Crystal; Symmetry; Functional; Remark; ΔHf [eV atom⁻¹]; experimental value
titanium(IV) sulfide (TiS₂); #166; r²SCAN+rVV10; -; -1.5; TiS2 (hexagonal, P-3m1): formation enthalpy = -407.1 kJ/mol (298 K)
ThPt₂Si₂; #129; r2SCAN meta-GGA; -; -1.2; -
O3-sodium ferrite; -; r2SCAN meta-GGA; -; -1.7; formation enthalpy = -698 kJ/mol (trigonal, 298 K)
SrAlSi; #187; PET-MAD-S 1.6 (machine-learned potential); -; -0.5; -
CrB-type strontium monosilicide; #63; r2SCAN meta-GGA; -; -0.5; formation enthalpy = -103.4 kJ/mol (powder, 298 K, Knudsen effusion mass spectrometry and weight loss)
Na₅SiP₃; #12; r2SCAN meta-GGA; -; -0.5; -
ordered Sr₀.₂₅Ca₀.₇₅O; #221; rSCAN; doubtful: it includes the strain energy of another functional's geometry; -3.2; -
Cs₄CdSe₃; #174; r2SCAN meta-GGA; -; -1.2; -
β-indium monoselenide; #194; rev-vdW-DF2; -; -0.5; InSe (rhombohedral, R3m): formation enthalpy = -118 kJ/mol (298 K)
ThPo; #221; r²SCAN+rVV10; -; -0.9; -
Cs₂NaYbBr₆ double perovskite; -; r2SCAN meta-GGA; -; -2.0; -
Ba4AgPbP; I212121; r2SCAN meta-GGA; -; -0.7; -